DFT results

1. Lu2Si2O7 in C2/m, Li_Si, 1 in 6: r2SCAN+D3(BJ) net spin moment of the cell 3 μB, largest spin moment on one atom 0.717 μB
2. TiTaCu2 in P-6m2: PBEsol lowest optical phonon at the zone centre (negative if imaginary) 67.17 cm⁻¹
3. cubic CdTe(111)A on top of orthorhombic Ca2Ge(001), coincidence cell 3: r2SCAN+rVV10 with HSE06 band edges valence offset (film less substrate) -1.20 eV, conduction offset (film less substrate) -0.601 eV
4. wurtzite CdSe in P6_3mc: r2SCAN+rVV10 volume 28.4 Å³/atom [measured: volume = 28.05 Å³/atom (diffraction)]
5. HfMg2O4(100) surface in C2/m, 21.1 Å film: HSE06 surface energy 0.74 J/m2
6. AgNi2Sc5 in I4/mcm: r2SCAN mean Bader basin volume (Sc) 13.6 Å³, mean Bader basin volume (Ni) 25.9 Å³, mean Bader basin volume (Ag) 34.6 Å³
7. Rb2AgU3S8 in Cm: r2SCAN+rVV10 magnetic moment 0.36 μB/atom
8. NH4BAsO4F in Cc: r2SCAN+rVV10 mean on site force constant (N) 1048 N/m, mean on site force constant (H) 262 N/m, mean on site force constant (B) 512 N/m, mean on site force constant (As) 813 N/m, mean on site force constant (O) 337 N/m, mean on site force constant (F) 216 N/m
9. TiZr3Sr4O12 in P-1, N_O, site 2i at 0.24 0.73 0.53: r2SCAN with HSE06 band edges zero phonon line (electron capture at charge 0) 2.42 eV, relaxation energy (electron capture at charge 0) 1.27 eV, mean phonon energy (electron capture at charge 0) 58 meV, lower bound on the Huang Rhys factor (electron capture at charge 0) 21.8, classical barrier to nonradiative capture (electron capture at charge 0) 0.26 eV, emission peak if radiative (electron capture at charge 0) 1.15 eV
10. ZnRu4Ti3(10-11) surface in R-3m, a half layer of Zn termination above Ru: r2SCAN work function 4.17 eV
11. GaBNSb in P3m1, +1.2% biaxial strain in the (0001) plane: PET-OMat-S (machine-learned potential) volume 15.9 Å³/atom
12. Sb–Te–Se glass (55 at.% Sb, 35 at.% Te and 10 at.% Se): r2SCAN+rVV10 (remark: a learned potential made the glass) density 5.904 g/cm³, Young's modulus 23.876 GPa, mean coordination 2.717, mean bond length 2.870 Å, formation energy 0.008 eV/atom
13. Mg2Mn3VS8 in C2/m: r2SCAN site moments (V) 1.64 μB
14. MoLuO4 in P-1: HSE06 calculated band gap 1.94 eV
15. Mg4GeSe6 in Cc: r2SCAN+rVV10 volume 25.1 Å³/atom
16. Na3MnSiO7C in P2_1/m: r2SCAN+U field gradient Vzz (Mn) 2.97 ×10²¹ V/m², field gradient's asymmetry (Mn) 0.97, quadrupole coupling size (Mn) 23.7 MHz, highest NQR line (Mn) 6.30 MHz, field gradient Vzz (Si) -1.83 ×10²¹ V/m², field gradient's asymmetry (Si) 0.34